Calculated properties

1. Ba3MgZn2 (space group P4/mmm): DFT-r2SCAN unscreened Drude ħω_p 4.04 eV, minimum Drude plasma frequency over polarization directions 3.86 eV, position of the lowest plasmon resonance 8.12 eV, localized surface plasmon resonance quality factor −ε1/ε2 at 633 nm 0.24, fraction of incident sunlight absorbed by an opaque specimen 38 %, fraction of daylight transmitted by a 10-nm-thick film 35 %
2. NaCl-type ThGe(100) grown on cubic MgS(100): r2SCAN+rVV10 shortest distance across the interface 3.00 angstrom, dipole potential step across the interface 0.35 eV
3. non-crystalline hafnium magnesium strontium oxynitride (Mg/(Hf+Mg+Sr) = 0.27, Sr/(Hf+Mg+Sr) = 0.08, N/(N+O) = 0.06): r2SCAN+rVV10 (remark: a learned potential made the glass; this method failed its lab check; its conductivities tend to be low) kAF (T = 100 K) 0.387 W/m-K, kAF (T = 150 K) 0.535 W/m-K, kAF (T = 200 K) 0.647 W/m-K, kAF (T = 250 K) 0.728 W/m-K, kAF (T = 400 K) 0.856 W/m-K, kAF (T = 500 K) 0.895 W/m-K
4. CeSiBO5 (space group P31): r2SCAN+U and HSE06 (remark: signs depend on the cell's orientation) piezoelectric constant e11 0.22 C/m², piezoelectric constant e14 0.06 C/m², piezoelectric constant e15 -0.05 C/m², piezoelectric constant e22 -0.03 C/m², piezoelectric constant e31 -0.26 C/m², piezoelectric constant e33 0.14 C/m²
5. Rh3Se8 (space group R-3, #148): DFT-PBEsol average DOS within approximately ±0.4 eV of the Fermi level 0.335 states/eV per atom
6. RbK3(O2)3 (space group R-3c, #167): DFT-r2SCAN ΔHf -1.00 eV per atom
7. Bi3(Se2O5)(SeO3)3F (space group P2_1, #4): DFT-r2SCAN (remark: signs depend on the cell's orientation) SHG tensor component d22 -1.40 pm/V, SHG tensor component d16 -1.03 pm/V, SHG tensor component d23 -0.91 pm/V, SHG tensor component d14 0.05 pm/V
8. Co8IrS8 (space group Fm-3m, #225): DFT-r2SCAN DOS at the Fermi level (SOC included) 0.28 per eV per atom, cohesive energy Ec including the spin-orbit interaction 4.38 eV per atom
9. VWRhIr (space group I-4m2, #119): DFT-r2SCAN Vzz(V) 2.39 ×10²¹ V/m², EFG asymmetry parameter η at the V site 0.00, magnitude of CQ(V) 3.00 MHz, highest V NQR frequency 0.643 MHz, EFG asymmetry parameter η at the W site 0.00
10. CrTaO4 (space group P2_1/c, #14): r2SCAN+U electron band mass 0.85 m0
11. orthorhombic ZrMo2O8: DFT-r2SCAN C44 40.7 GPa, C55 16.4 GPa, C66 28.2 GPa
12. TmAu3Al7 (space group R-3c, #167): DFT-r2SCAN free-carrier plasma frequency 3.6 eV, root-mean-square Fermi velocity 0.69 ×10⁶ m/s, Allen–Dynes logarithmically averaged phonon energy 18 meV, λ-weighted rms phonon frequency √⟨ω²⟩ 26 meV, Eliashberg function moment 2∫ω α²F(ω) dω 140 meV², median phonon energy weighted by α²F(ω)/ω 19 meV
13. Sr2AgPtO6 (space group P2_1/c, #14): DFT-r2SCAN DOS at the Fermi level (SOC included) 0.36 per eV per atom
14. MgLa2Pt2Al3 (space group Cm), (010) surface, 6.5 Å film: DFT-r2SCAN work function φ 3.35 eV
15. Fm-3m TiC(100) on Pnma NdGaO3(001): r2SCAN+rVV10 with HSE06 band edges (remark: this method failed a lab check: a barrier's change between two metals on one substrate; 4f levels left out) electron Schottky barrier 2.10 eV, hole Schottky barrier 3.58 eV
16. La3BiS6 (space group R-3, #148): r2SCAN+rVV10 3p orbital population per S atom (occupied states) 4.8, occupied S 3p band center relative to the valence band maximum -1.81 eV
17. eta2-CuAl: DFT-r2SCAN DFT-r2SCAN adsorption energy of atomic hydrogen -0.208 eV
18. LaIrZn (space group P-6m2, #187), +2.4% uniaxial strain along [1-100]: DFT-r2SCAN average DOS within approximately ±0.2 eV of the Fermi level 0.466 states/eV per atom, ⟨vF⟩ 4.304 10⁵ m/s, E_strained − E_unstrained -0.394 meV per atom, σ_uniaxial (tensile > 0) -0.674 GPa
19. AuAlS2 (space group C2/c, #15), -1.5% biaxial strain in the (001) plane: DFT-r2SCAN lowest optical-branch frequency at the BZ center (negative for an imaginary mode) 55.33 cm⁻¹, mean clamped-ion dielectric constant 7.701, direction-averaged n(0) 2.775
20. AgCu2Ti (space group I-4m2, #119): DFT-r2SCAN average DOS within approximately ±0.2 eV of the Fermi level 0.786 states/eV per atom, ⟨vF⟩ 2.962 10⁵ m/s, direction-averaged ωp 3.946 eV, bare in-plane plasma frequency ωp,ab 4.413 eV, c-axis Drude plasma frequency 2.788 eV, mean ρ0 × λ over crystal directions 11.38 10⁻¹⁶ Ω m²
21. Y2ZrAg (space group P4/mmm, #123): DFT-r2SCAN elastic shear modulus 30.6 GPa, Young's modulus 79.1 GPa, transverse contraction ratio 0.29, density ρ 6.10 g cm⁻³, bulk modulus 64.1 GPa, universal elastic anisotropy index 1.0
22. FeVSe4 (space group Cm, #8): r2SCAN+rVV10 logarithmic volume derivative of the magnetic moment 1.36, bulk modulus 29.5 GPa
23. a-Si0.63Ca0.37O0.621N0.673: r2SCAN+rVV10 (remark: a learned potential made the glass) Born effective charge averaged over Ca atoms 2.40 e, Born effective charge averaged over N atoms -2.32 e, Born effective charge averaged over O atoms -1.99 e, Born effective charge averaged over Si atoms 3.04 e
24. YZnGe (space group P6_3/mmc, #194), negative charge carriers (e⁻): r2SCAN with spin–orbit coupling (remark: The undoped crystal's own electrons and holes change the coefficient by 10 μV/K or more up to 10²¹ per cm³ at 300 K, up to 10²¹ at 600 K and up to 10²¹ at 900 K, and the second set's often at heavier doping and lower temperature too. Those values hang on the overlap, and on giving electrons and holes the same relaxation time. r2SCAN can close a real gap. HSE06 gives these bands no gap) absolute Seebeck coefficient S(T = 900 K) at doping level N = 1e+18 cm⁻³ -17 μV K⁻¹, absolute Seebeck coefficient S(T = 900 K) at doping level N = 1e+19 cm⁻³ -17 μV K⁻¹, absolute Seebeck coefficient S(T = 900 K) at doping level N = 1e+20 cm⁻³ -17 μV K⁻¹, absolute Seebeck coefficient S(T = 900 K) at doping level N = 1e+21 cm⁻³ -15 μV K⁻¹
25. Ti2I3Br3 (space group P-62m): r2SCAN+U+rVV10 ΔHf -1.16 eV per atom
26. rock-salt TaC (space group Fm-3m): DFT-r2SCAN Ta 5d partial density of states at the Fermi level per eV per Ta atom 0.43, C 2p partial density of states at the Fermi level per eV per C atom 0.14
27. Ba2La2ZnW2O12 (space group R-3, #148): DFT-r2SCAN wavenumber ν̃ of the most intense IR line 296 cm⁻¹, intensity of the strongest IR band 4849 km/mol, total IR intensity 18754 km/mol, maximum polar LO phonon wavenumber 842 cm⁻¹
28. SiI4 (space group I-42m, #121): HSE06+D3 mean atomic volume 48.4 Å^3/atom [expt.: SiI4 (Pa-3): volume 42.98 Å³/atom (diffraction)]
29. Ba2Au6Si3 (space group P-62m, #189): DFT-r2SCAN DOS(EF) 0.41 per eV per atom
30. Cd2STe (space group P3m1, #156): DFT-r2SCAN lowest optical-branch frequency at the BZ center (negative for an imaginary mode) 23.25 cm⁻¹
31. Hf4ZrS4Se6 (space group Cm), sheet, 2 layers: r2SCAN+D3(BJ) energy of cleavage 0.37 J/m2
32. Sr5As2P6 (space group C2/m, #12): r2SCAN+rVV10 (remark: without LO-TO splitting) highest phonon wavenumber at q = 0 (without LO–TO splitting) 434 cm⁻¹